First-principles data

Calculations on Ti4Rh2Pd3 intermetallic (C2/m) with r2SCAN meta-GGA yield a states at the Fermi level of 0.79 per eV per atom.
With HSE06 hybrid DFT, we obtain for AgV6O15 (silver vanadium oxide) (Cm) a calculated gap of one spin of 2.61 eV.
With r2SCAN meta-GGA, we obtain for the (001) surface of AgCd2GaS4 (I-42m) (ending in half a plane of Cd over 2 S, from the bulk band edges) a surface ionization energy of 5.60 eV.
Calculations on Hf2RhGe2 (hafnium rhodium germanide) (C2/m) with r2SCAN meta-GGA yield a volume of 17.2 Å³/atom.
With BLYP, we obtain for m-GaTe (remark: it relaxed far from the starting structure; the highest of several in any direction) a LO phonon at Γ of 245 cm⁻¹.
With r2SCAN meta-GGA, we obtain for ZrZn11 intermetallic (I41/amd) an interband ε2 (3 eV) of 27 and an interband ε2 (5 eV) of 5.1.
With r2SCAN+U, we obtain for La5V2O12 (C2) a rms displacement along one axis at 0 K (La) of 0.032 Å, a rms displacement along one axis at 0 K (V) of 0.039 Å and a rms displacement along one axis at 0 K (O) of 0.059 Å.
Calculations on FeLi2TeO6 (P1) with r2SCAN+U yield an electrons per atom (filled shells, O 2p) of 5.1 and a band centre from the valence band top (filled shells, O 2p) of -2.34 eV.
With r2SCAN meta-GGA, we obtain for ordered CuBTe1.5Se0.5 (101) (C2) a surface energy of 0.36 J/m2.
With r2SCAN meta-GGA, we obtain for Ba2ZnP2O8 (P-3m1) a formation energy of -2.72 eV/atom.
Calculations on interstitial Hf in Hf3O3N2 (Cmcm) with r2SCAN with HSE06 band edges (remark: further charges may be stable) yield a transition level above valence band (+4/+3) of 2.73 eV, a transition level below conduction band (+4/+3) of 1.84 eV, a transition level above valence band (+3/+2) of 2.94 eV, a transition level below conduction band (+3/+2) of 1.64 eV, a transition level above valence band (+2/+1) of 3.06 eV and a transition level below conduction band (+2/+1) of 1.51 eV.
With r2SCAN meta-GGA, we obtain for ZnIrSbO6 (P42nm) a mean electron effective mass of 3.00 m_e.
Calculations on KFeCO7P (P21) with r2SCAN+U yield a volume of 15.4 Å³/atom.
Calculations on S incorporated on the F sublattice in K3Zn2F7 (potassium zinc fluoride) (I4/mmm) (crystallographic site 4e, x/a = 0, y/b = 0, z/c = 0.31) with r2SCAN with HSE06 band edges (remark: further charges may be stable) yield a zero phonon line (hole capture at charge -1) of 3.36 eV.
With r2SCAN + spin-orbit coupling, we obtain for CaHgCdF6 (calcium mercury cadmium fluoride) (P42nm) a valence spin splitting of 13 meV and a conduction spin splitting of 0.00 meV.
With r2SCAN+rVV10, we obtain for C5H3CuIN3S (P21/c) a nearest neighbours (C–H) of 1.08 Å, a nearest neighbours (C–N) of 1.17 Å, a nearest neighbours (C–S) of 1.64 Å, a nearest neighbours (Cu–N) of 1.88 Å and a nearest neighbours (C–I) of 2.10 Å.
Calculations on hexagonal LaBr3(10-10) with a trigonal CaI2(0001) overlayer with r2SCAN+rVV10 with HSE06 band edges yield a valence offset (film less substrate) of 0.623 eV and a conduction offset (film less substrate) of 0.498 eV.
Calculations on BiCeSrBaO6 (P-1) with r2SCAN meta-GGA yield a calculated least direct gap of 0.84 eV and a calculated band gap with spin-orbit coupling of 0.66 eV.
Calculations on Mg14ZnAl intermetallic (Amm2) with r2SCAN meta-GGA yield a states at the Fermi level of 0.38 per eV per atom.
With GGA-PBEsol, we obtain for BaWO4 (I41/amd) a lowest optical phonon at the zone centre (negative if imaginary) of 56.58 cm⁻¹, a mean electronic relative permittivity of 3.096, a long-wavelength refractive index (mean over directions) of 1.760 and a birefringence (extraordinary less ordinary index) of 0.116. When BaWO4 (I41/a) is measured, the refractive index is 1.84.
With r2SCAN+U, we obtain for TlMnF3 (thallium manganese fluoride) (Pm-3m) an electrons per atom (filled shells, F 2p) of 5.7 and a band centre from the valence band top (filled shells, F 2p) of -4.00 eV.
Calculations on amorphous As24Se39Te37 with r2SCAN+rVV10 (remark: a learned potential made the glass) yield a harmonic heat capacity (500 K) of 0.256 J/(g K) and a harmonic heat capacity (600 K) of 0.257 J/(g K).
With r2SCAN meta-GGA, we obtain for TaTiGeC (10-10) (P63mc) (outermost layer Ge (out of TiTaGe), subsurface TiTa (out of TiTaGe) and 2 C) a work function of 3.88 eV.
With HSE06 hybrid DFT, we obtain for the (11-20) surface of ZnHfN2 (zinc hafnium nitride) (R-3m) (film thickness 5.0 Å) a surface energy of 1.57 J/m2.